First ionization energy
- Gd: 6.15 eV
- Ru: 7.36 eV